* tetragonal TlS (I4/mcm): HSE calculated energy gap 1.07 eV [lab value: band gap = 0.9 eV]
* RbCu3O4 (P4/mmm): HSE calculated energy gap 2.30 eV
* CuPt-ordered Ga2PAs (R3m), (11-20) surface, 3.9 Å film: DFT-LDA calculated energy gap 1.57 eV [lab value: bulk Ga2PAs (alloy, F-43m): band gap = 2.0 eV (300 K)]
* zinc-blende gallium arsenide: GW (G₀W₀@PBE) calculated energy gap 1.34 eV [lab value: band gap = 1.4 eV (cubic, 298 K)]
* CrV(BO3)2 (R-3): HSE calculated energy gap 3.32 eV
* (C6H8N2)(I2) (C2/m): r2SCAN+D4 calculated energy gap 2.41 eV
* zirconium disulfide (ZrS2) (P-3m1): HSE06+D3 calculated energy gap 1.38 eV [lab value: band gap = 1.68 eV (1T)]
* LiLaS2 (P3m1): HSE calculated energy gap 3.78 eV